Computed values

formula  space group  functional  formation energy [eV per atom]  measured
rhombohedral BaTiO3  R-3, rhombohedral  MACE-MPA-0 (machine-learned potential)  -3.12  BaTiO3 (P4mm): formation enthalpy = -1660 kJ/mol, or -3.441 eV/atom (298 K, Barin's thermochemical tables)
hexagonal Y3RhAu2Zn3  P-62m, hexagonal  r2SCAN  -0.73  -
hexagonal ZnIn3Ga3Ge2  P-62m, hexagonal  r2SCAN  0.13  -
trigonal CsNa2Sc2TiSe6  P-3m1, trigonal  r2SCAN  -1.68  -
monoclinic C8H6CuN3  P2_1/c, monoclinic  r2SCAN+rVV10  0.04  -
trigonal MgCdZn4Te6  P3m1, trigonal  LDA  -0.46  -
triclinic C8H7BaNO5  P-1, triclinic  r2SCAN+rVV10  -0.80  -
monoclinic FeSnSe3  P2_1/m, monoclinic  r2SCAN+rVV10  -0.37  -